{"compound": "Hf6CrSi2", "space_group": "P-62m", "method": "r2SCAN", "energy above hull [meV/atom]": 145, "cohesive energy [eV/atom]": 6.05, "states at Fermi level [per eV per atom]": 0.69, "unenhanced Sommerfeld coefficient [mJ/(mol K²)]": 14.58, "density [g/cm³]": 11.41, "formation energy with spin-orbit coupling [eV/atom]": -0.384}
{"compound": "tetragonal MgTi2CoIr2Al2", "space_group": "#115", "method": "r2SCAN", "energy above hull [meV/atom]": 38, "cohesive energy [eV/atom]": 5.43, "states at Fermi level [per eV per atom]": 0.42, "unenhanced Sommerfeld coefficient [mJ/(mol K²)]": 7.92, "density [g/cm³]": 8.96, "formation energy with spin-orbit coupling [eV/atom]": -0.775}
{"compound": "NbIrAuZn", "space_group": "P4mm", "method": "r2SCAN", "energy above hull [meV/atom]": 36, "cohesive energy [eV/atom]": 4.99, "states at Fermi level [per eV per atom]": 0.43, "unenhanced Sommerfeld coefficient [mJ/(mol K²)]": 4.04, "density [g/cm³]": 14.55, "formation energy with spin-orbit coupling [eV/atom]": -0.379}
{"compound": "CuAu-type NbIr", "method": "PBEsol+DMFT", "electronic heat capacity coefficient γ [mJ/(mol K²)]": 4.038}
{"compound": "orthorhombic Y-Rh-Zn compound Y3RhZn", "space_group": "#69", "method": "r2SCAN", "energy above hull [meV/atom]": 46, "cohesive energy [eV/atom]": 4.36, "states at Fermi level [per eV per atom]": 0.51, "unenhanced Sommerfeld coefficient [mJ/(mol K²)]": 6.00, "density [g/cm³]": 6.08}
{"compound": "zirconium tin carbide MAX phase (Zr2SnC)", "method": "r2SCAN, quasi-harmonic to first order, at constant pressure, with the electrons' part, if any", "heat capacity at constant pressure at 300 K by r2SCAN [J/(mol K)]": 87.6}
{"compound": "orthorhombic Sc-Ni-Ga compound ScNiGa2", "space_group": "#63", "method": "r2SCAN", "vibrational entropy (50 K) [J/(mol K)]": 8.4, "vibrational entropy (100 K) [J/(mol K)]": 36.4, "vibrational entropy (200 K) [J/(mol K)]": 88.0, "vibrational entropy (298 K) [J/(mol K)]": 124.4, "vibrational entropy (600 K) [J/(mol K)]": 191.6, "vibrational entropy (1000 K) [J/(mol K)]": 242.0}
{"compound": "monoclinic Hf-Zr-Pd compound HfZrPd3", "space_group": "#12", "method": "r2SCAN", "energy above hull [meV/atom]": 93, "cohesive energy [eV/atom]": 5.55, "states at Fermi level [per eV per atom]": 0.62, "unenhanced Sommerfeld coefficient [mJ/(mol K²)]": 7.25, "density [g/cm³]": 11.19, "formation energy with spin-orbit coupling [eV/atom]": -0.676}
{"compound": "La3Co4Zn2", "space_group": "C2/m", "method": "r2SCAN", "energy above hull [meV/atom]": 98, "cohesive energy [eV/atom]": 3.81, "states at Fermi level [per eV per atom]": 0.66, "unenhanced Sommerfeld coefficient [mJ/(mol K²)]": 13.95, "density [g/cm³]": 7.26}
{"compound": "Heusler Ni2NbSn", "observed": "Sommerfeld coefficient = 4 mJ/(mol K²)", "method": "PBEsol+Gutzwiller", "mass enhancement by the Gutzwiller approximation": 1.05, "electronic heat capacity coefficient γ by the Gutzwiller approximation, per formula unit [mJ/(mol K²)]": 3.7, "root-mean-square local moment along one axis by the Gutzwiller approximation, on the most magnetic site [μB]": 1.65}
{"compound": "trigonal MgSbAsO6", "space_group": "#163", "method": "r2SCAN", "vibrational entropy (50 K) [J/(mol K)]": 5.4, "vibrational entropy (100 K) [J/(mol K)]": 25.2, "vibrational entropy (200 K) [J/(mol K)]": 79.2, "vibrational entropy (298 K) [J/(mol K)]": 133.2, "vibrational entropy (600 K) [J/(mol K)]": 261.0, "vibrational entropy (1000 K) [J/(mol K)]": 369.0}
{"compound": "trigonal nickel aluminum antimonide NiAlSb", "space_group": "#156", "method": "PET-MAD, harmonic, at constant volume, on a structure that the potential relaxed and DFT didn't", "harmonic heat capacity at 298 K by a learned potential [J/(mol K)]": 69.0}
{"compound": "Ge4SeS3", "space_group": "P-1", "method": "r2SCAN+rVV10", "isochoric heat capacity (50 K) [J/(mol K)]": 63.2, "isochoric heat capacity (100 K) [J/(mol K)]": 124.0, "isochoric heat capacity (200 K) [J/(mol K)]": 172.8, "isochoric heat capacity (298 K) [J/(mol K)]": 186.4, "isochoric heat capacity (600 K) [J/(mol K)]": 196.0, "isochoric heat capacity (1000 K) [J/(mol K)]": 198.4}
{"compound": "molybdenum (Mo)", "system": "(110) in-plane biaxial strain of +1.6%, no out-of-plane cell relaxation", "observed": "unstrained Mo (Im-3m): Sommerfeld coefficient = 1.83 mJ/(mol K²)", "method": "PBEsol+DMFT", "electronic heat capacity coefficient γ [mJ/(mol K²)]": 1.558}
{"compound": "NbMoGa6", "space_group": "P4/mmm", "method": "PBEsol+DMFT", "electronic heat capacity coefficient γ [mJ/(mol K²)]": 17.128}
{"compound": "monoclinic La-In-Ga compound La3In4Ga2", "space_group": "#12", "method": "r2SCAN", "energy above hull [meV/atom]": 36, "cohesive energy [eV/atom]": 3.69, "states at Fermi level [per eV per atom]": 0.52, "unenhanced Sommerfeld coefficient [mJ/(mol K²)]": 10.89, "density [g/cm³]": 6.72}
{"compound": "tetragonal Hf-Nb-Zn compound Hf2Nb2Zn", "space_group": "#139", "method": "PBEsol+DMFT", "electronic heat capacity coefficient γ [mJ/(mol K²)]": 13.585}
{"compound": "tetragonal ordered Ta0.5Nb0.5W3", "space_group": "#123", "system": "+3% isotropic strain within the (001) plane", "method": "PBEsol+DMFT", "remark": "doubtful: the k-mesh, or the interpolation on it, may be too coarse", "electronic heat capacity coefficient γ [mJ/(mol K²)]": 3.312}
{"compound": "tetragonal Fe-Ir-Cu compound FeIr6Cu", "space_group": "#123", "system": "at the lattice parameters of FePt6Cu", "method": "PBEsol+DMFT", "electronic heat capacity coefficient γ [mJ/(mol K²)]": 33.496}
{"compound": "rhombohedral yttrium hafnium arsenide YHfAs2", "space_group": "#166", "method": "r2SCAN", "energy above hull [meV/atom]": 19, "cohesive energy [eV/atom]": 5.52, "states at Fermi level [per eV per atom]": 0.38, "unenhanced Sommerfeld coefficient [mJ/(mol K²)]": 3.60, "density [g/cm³]": 7.92, "formation energy with spin-orbit coupling [eV/atom]": -1.463}
{"compound": "trigonal Ba-Sr-Au-Bi compound BaSrAu2Bi2", "space_group": "#164", "method": "r2SCAN+rVV10", "energy above hull [meV/atom]": 0.0, "cohesive energy [eV/atom]": 3.69, "states at Fermi level [per eV per atom]": 0.04, "unenhanced Sommerfeld coefficient [mJ/(mol K²)]": 0.54, "density [g/cm³]": 9.36, "formation energy with spin-orbit coupling [eV/atom]": -0.858}
{"compound": "tetragonal zirconium nitride Zr4N5", "space_group": "#87", "method": "r2SCAN, harmonic, at constant volume", "harmonic heat capacity at 298 K by r2SCAN [J/(mol K)]": 174.6}
{"compound": "Ir2Zn5", "space_group": "C2/c", "method": "r2SCAN", "energy above hull [meV/atom]": 54, "cohesive energy [eV/atom]": 3.33, "states at Fermi level [per eV per atom]": 0.20, "unenhanced Sommerfeld coefficient [mJ/(mol K²)]": 3.29, "density [g/cm³]": 12.06, "formation energy with spin-orbit coupling [eV/atom]": -0.228}
{"compound": "orthorhombic SrCaMgAsSb", "space_group": "#36", "method": "PBEsol", "lowest optical phonon at the zone centre (negative if imaginary) [cm⁻¹]": 56.12, "mean linear thermal expansion coefficient at 300 K [10⁻⁶/K]": 13.07, "mean Grüneisen parameter at 300 K": 1.096, "heat capacity at constant pressure at 300 K [J/(mol K)]": 120.45, "entropy at 298.15 K [J/(mol K)]": 186.15}